Calculated properties

SrCuPaS4 (space group No. 11)
functional: HSE
computed band gap: 1.3 eV

Rb4Sc3USe8 (space group No. 166)
functional: HSE
computed band gap: 0.7 eV

MnIn2SnO6 (space group No. 146), biaxial ε_∥ = -1.5%, (10-10) plane
functional: GGA-PBEsol
computed band gap: 0.0 eV

Li2CdGeS4 (space group No. 31)
functional: r2SCANh
computed band gap: 3.5 eV
measured: optical gap = 3.1 eV (at an unstated temperature, by diffuse reflectance)